DFT results

hybrid DFT (HSE06) gives NaAlSe2 in #15 a formation energy of -1.18 eV per atom.
revPBE predicts that tetragonal Na3SbS4 has an average volume per atom of 25.8 Å³/atom. In the lab, it shows a volume of 23.39 Å³/atom (diffraction).
DFT (r2SCAN) predicts that a-HfO2 with a crystalline Ir3Ta overlayer, interfacial oxygen 2 nm⁻² (remark: a learned potential made the glass; this method failed its lab check) has an EWF of 4.830 eV.
DFT (r2SCAN) gives MgCo6GaC2 in #225 an elastic constant C11 of 367 GPa, an elastic constant C12 of 126 GPa and an elastic constant C44 of 86.1 GPa.